According to PBEsol, AgLiB2S4 [I-4, #82] (sheared by +1.12% between the [110] and [001] axes) has a mean electron effective mass of 0.45 m_e.
According to r2SCAN, Sn3SbAs4 [Cmmm, #65] has an interband ε2 (0.5 eV) of 72, an interband ε2 (0.75 eV) of 18, an interband ε2 (1 eV) of 7.9, an interband ε2 (1.25 eV) of 22, an interband ε2 (1.5 eV) of 58 and an interband ε2 (2 eV) of 36.
At the r²SCAN+rVV10 level, TlPO3 [Pnma, #62] shows a shear modulus of 14 GPa and a Young's modulus of 37 GPa.
According to a hybrid's calculation of manganese's light (HSE06 ΔSCF on r²SCAN+U's structure, scaled to measurement), CdZn2S3 [Cmc21] (ion: Mn2+, site: Zn) has an energy of Mn²⁺'s emission of 2.14 eV.
According to r2SCAN, Ga2Ni7La3 [R-3m, #166] has an interband ε2 (3 eV) of 15 and an interband ε2 (5 eV) of 8.3.
At the r2SCAN level, SnPd3Ti [Cmcm, #63] shows an interband ε2 (3 eV) of 22 and an interband ε2 (5 eV) of 7.2.
At the r²SCAN+rVV10 level, Pb(111) on Ta-ended Ta2B(001) (CuAl2 structure) shows a work of separation of 2.24 J/m², a work of adhesion (at most twice the metal's surface energy) of 0.93 J/m², a contact angle of 0 degrees and a spacing of 2.53 Å.
According to r2SCAN, Ag4LaBa [Pmmm, #47] has a reflectance (450 nm) of 45 %, a reflectance (550 nm) of 61 %, a reflectance (633 nm) of 63 % and a reflectance (650 nm) of 63 %.
At the r2SCAN level, TiW3 [Pmm2, #25] (using the W3Mo cell parameters) (remark: doubtful) shows a density of states within about 0.2 eV of the Fermi level of 0.835 states/eV per atom.
At the r2SCAN level, NbO5P [Cc, #9] shows a formation energy of -2.68 eV/atom.
At the r²SCAN with HSE06 band edges level, Al on Si's site in Ca5Si2O8(CO3) [P21/c] (site 4e at 0.44 0.22 0.37) (remark: further charges may be stable) shows a transition level above valence band (0/-1) of 1.66 eV and a transition level below conduction band (0/-1) of 4.73 eV.
At the r2SCAN level, Co5Y2LuCa2C5 [P42/mmc, #131] shows a bulk modulus of 113 GPa.
At the r²SCAN+D3(BJ) level, Sb6WO12 [R-3, #148] shows a formation energy of -1.59 eV/atom.
At the N12 level, BaNaTeF [P4/nmm, #129] shows a lowest optical phonon at the zone centre (negative if imaginary) of 55.87 cm⁻¹, a mean electronic relative permittivity of 4.630, a long-wavelength refractive index (mean over directions) of 2.152 and a birefringence (extraordinary less ordinary index) of -0.136.
According to HSE06, the (V_Ga + V_O) complex in ZnGaInO4 [P2/m, #10] (compositionally ordered alloy) (remark: the host may rearrange around v_Ga–v_O(+2); a lower state of v_Ga–v_O(+2) may be missing) has a metastable transition level above valence band (+2/+1) of 1.20 eV and a metastable transition level below conduction band (+2/+1) of 1.78 eV.
At the r2SCAN level, Pt9Rh2Ni [P4/mmm, #123] shows a mean Bader basin volume (Ni) of 10.0 Å³, a mean Bader basin volume (Rh) of 13.3 Å³ and a mean Bader basin volume (Pt) of 15.6 Å³.